When BaSnGeH (space group P4/nmm, tetragonal) is calculated with r²SCAN+rVV10, the net magnetic moment μ is 0.0 μ_B/atom.

When CmBO3 (space group P21, monoclinic) is calculated with hybrid DFT (HSE06), the calculated minimum vertical gap between the valence and conduction bands is 5.82 eV.

When Sc5Ga2N7 (space group R-3m, rhombohedral) (under biaxial strain of +1.5% in the (0001) plane) is calculated with DFT (PBE), the lattice constant a is 3.213 Å, the lattice parameter c is 53.00 Å, the crystal density is 4.858 g/cm3, the average nearest-neighbor distance is 2.235 Å, the shortest N–neighbor distance in the first coordination shell is 2.206 Å and the distance from N to its farthest first-shell neighbor is 2.269 Å.

We ran SCAN on Re3Ir (space group I4/mmm, tetragonal) (remark: doubtful: it includes the strain energy of another functional's geometry) and found that its ΔEf is -0.1 eV atom⁻¹.

When LuNiGe2 (space group Cmcm) is calculated with DFT (r2SCAN), the crystal density is 9.30 g/cm3, the energy relative to the most stable decomposition products is 27 meV atom⁻¹, the atomisation energy per atom is 4.82 eV atom⁻¹ and the electronic density of states at the Fermi level N(EF) is 0.35 per eV per atom.

We ran GFN1-xTB (tight binding) on w-boron nitride and found that its hole effective mass (harmonic mean over directions) is 0.974 mₑ.

When AlBAs2 (space group R3m) (+3% uniaxial strain along [0001]) is calculated with PET-OMAD-S (machine-learned potential), the lowest ω_opt(Γ) (< 0 if imaginary) is 75.73 cm-1.

We ran PET-OMat-S+D3(BJ) (machine-learned potential) on YScIn2N4 (space group R3m, rhombohedral) and found that its incompressibility is 172 GPa.

When CdBeSSe (space group P3m1, trigonal) is calculated with DFT (PBEsol), the ΔEf is -0.6 eV atom⁻¹.

We ran r²SCAN+rVV10 on FeVOF6 (space group P21, monoclinic) and found that its crystal density is 3.23 g/cm3 and its atomisation energy per atom is 4.76 eV atom⁻¹.

When cesium hexaiodostannate(IV) (space group Fm-3m, cubic) (uniaxial strain ε = -1% along [001]) is calculated with PET-OMAD-S (machine-learned potential), the lowest ω_opt(Γ) (< 0 if imaginary) is 12.90 cm-1.

When platinum diiodide (space group R-3, rhombohedral) is calculated with r²SCAN+D4, the crystal density is 7.49 g/cm3 and the energy relative to the most stable decomposition products is 44 meV atom⁻¹. When PtI2 (P21/c) is measured, the density is 7.65 g/cm³.

We ran DFT (r2SCAN) on Ba2Mn2CuAlAs4 (space group P-4m2, tetragonal) and found that its maximum on-site magnetic moment is 3.89 Bohr magnetons, its saturation magnetic polarisation Js is 0.00 T and its FM stabilisation energy against the most favourable competing order is -467 meV per magnetic atom.

When Th2Co9Ni8 (space group C2/m, monoclinic) is calculated with DFT (r2SCAN), the maximum on-site magnetic moment is 1.91 Bohr magnetons, the saturation magnetic polarisation Js is 0.88 T, the absolute spin polarisation at the Fermi level is 59 % and the FM stabilisation energy against the most favourable competing order is 115 meV per magnetic atom.

We ran r²SCAN+rVV10 on RbRa2SbBr2 (space group P-3m1) and found that its crystal density is 5.19 g/cm3, its energy relative to the most stable decomposition products is 26 meV atom⁻¹ and its atomisation energy per atom is 3.43 eV atom⁻¹.

We ran a learned potential, on a structure that the potential relaxed and DFT didn't on NaPdGe (space group P4/nmm, tetragonal) and found that its mean atomic volume of the structure optimised with a machine-learned potential and not with DFT is 20.31 A^3/atom, its ΔEf with both energy and relaxation from an ML potential instead of DFT is -0.355 eV atom⁻¹ and its energy relative to competing phases from a machine-learning potential, on a geometry optimized with the potential but not with DFT is 28 meV atom⁻¹.

When tetragonal TlSe (space group I4/mcm) is calculated with DFT (r2SCAN), the crystal density is 8.01 g/cm3, the energy relative to the most stable decomposition products is -14 meV atom⁻¹ and the atomisation energy per atom is 2.68 eV atom⁻¹. In the lab, it shows a density of 8.15 g/cm³ (tetragonal).

When CaAl2Si2 (space group P-3m1, trigonal) is calculated with r²SCAN+rVV10, the cell volume per atom is 21 A^3/atom. When it is measured, the volume is 21.11 Å³/atom (diffraction).

We ran DFT (PBEsol) on YHg (space group Pm-3m) (on the lattice of YZn) and found that its electronic density of states near the Fermi level (within about 0.2 eV) is 1.106 states/eV per atom and its average band velocity magnitude at EF is 3.490 10⁵ m/s.

We ran r²SCAN+U on FeAlO3 (space group R-3, rhombohedral) and found that its maximum on-site magnetic moment is 3.95 Bohr magnetons, its saturation magnetic polarisation Js is 0.00 T and its FM stabilisation energy against the most favourable competing order is -13 meV per magnetic atom. In experiments on FeAlO3 (orthorhombic, Pna21), the saturation moment per atom is 0.08 μB (powder, approximate, spontaneous magnetization per Fe).

When MgH2F4 (space group P21/c, monoclinic) is calculated with r²SCAN+rVV10 (remark: without LO-TO splitting), the highest phonon wavenumber at q = 0 (without LO–TO splitting) is 2720 cm-1.

We ran DFT (r2SCAN) on Os2MnGa (space group Fm-3m, cubic) and found that its ΔEf is -0.1 eV atom⁻¹.

When CaCu5-type YCu5 (space group P6/mmm, hexagonal) is calculated with DFT (r2SCAN), the ΔEf is -0.2 eV atom⁻¹.

We ran MACE-MPA-0 (machine-learned potential) on a neutral Si vacancy in chalcopyrite MgSiN2 (space group I-42d) (32-atom cell, from the pure elements) and found that its energy of formation is 12.1 eV.

We ran r²SCAN+rVV10 on Tl3NbO4 (space group R3m, rhombohedral) and found that its cell volume per atom is 20 A^3/atom.

When SmIrSi3 (space group I4mm, tetragonal) is calculated with DFT (r2SCAN), the crystal density is 8.14 g/cm3, the energy relative to the most stable decomposition products is -25 meV atom⁻¹ and the electronic density of states at the Fermi level N(EF) is 0.27 per eV per atom.

We ran hybrid DFT (HSE06) on ζ-vanadia and found that its calculated electronic band gap is 2.8 eV. Experimentally, V2O5 (phase not stated) has an optical gap of 2.2 eV (undoped).

When TaNbP2 (space group P4/mmm, tetragonal) is calculated with DFT (PBEsol), the incompressibility is 192 GPa.

We ran hybrid DFT (HSE06) on MgPtBr4 (space group P-42c, tetragonal) and found that its calculated minimum vertical gap between the valence and conduction bands is 2.40 eV, its crystal density is 4.86 g/cm3 and its energy relative to the most stable decomposition products is 98 meV atom⁻¹.

We ran MACE-MPA-0 (machine-learned potential) on B2 PdCu (space group Pm-3m, cubic) (uniaxial strain ε = +1% along [110]) and found that its ΔE vs. the undeformed cell is 0.439 meV atom⁻¹ and its uniaxial tensile stress (negative in compression) is 1.054 GPa.

We ran DFT (r2SCAN) on LaNbSe4 (space group C2/c) and found that its ΔEf is -1.4 eV atom⁻¹.

We ran DFT (PBEsol) on cubic strontium dichloride (remark: without LO-TO splitting) and found that its highest phonon wavenumber at q = 0 (without LO–TO splitting) is 180 cm-1.